Crystal, Symmetry, System, Functional, Atomic volume [Å³ per atom], experiment
Ni2Cu7, No. 71, -, PET-OMat-S (machine-learned potential), 11.5, -
Na2IrF6, No. 162, P = 10 GPa, HSE06 hybrid DFT, 11.7, -
TbOAt, No. 129, -, r2SCAN+rVV10, 24.9, -
NbPtCu4, No. 216, "biaxial ε∥ = +1.2%, (001) plane", r2SCAN meta-GGA, 13.0, -
zircon-type TmPO4, -, -, PBE0, 11.5, volume = 11.62 Å³/atom (diffraction)
TaPd5, No. 12, -, MACE-MPA-0 (machine-learned potential), 15.5, -
Sc4V2Sn3C3, No. 15, -, r2SCAN meta-GGA, 16.3, -
LiGdMg14Se16, I4/mmm, -, r2SCAN meta-GGA, 20.9, -
Cs3DyEr2Se6, No. 12, -, r2SCAN+rVV10, 31.4, -
CaZn2AlSi, No. 119, -, r2SCAN meta-GGA, 18.1, -
IrNiAg3Ru2, No. 8, -, SevenNet-l3i5 (machine-learned potential), 15.3, -
In, No. 194, P63/mmc starting geometry, r2SCAN meta-GGA, 26.4, In (I4/mmm): volume = 26.02 Å³/atom (diffraction)